Compound & Space group & Theory & Result & experiment \\
\hline
dilead chromate oxide (Pb₂CrO₅) & #12 & PBE & calculated energy gap 1.90 eV & Pb2CrO5 (C2/m): band gap = 2.4 eV (film, spectral photoconductivity) \\
tetragonal palladium difluoride & - & r²SCAN+rVV10 & crystallographic density D_x 5.76 g/cm^3; cohesive energy per atom 3.48 eV atom⁻¹ & density = 5.8 g/cm³ (tetragonal); PdF2 (phase not stated): cohesive energy = 3.46 eV per atom (heats of formation) \\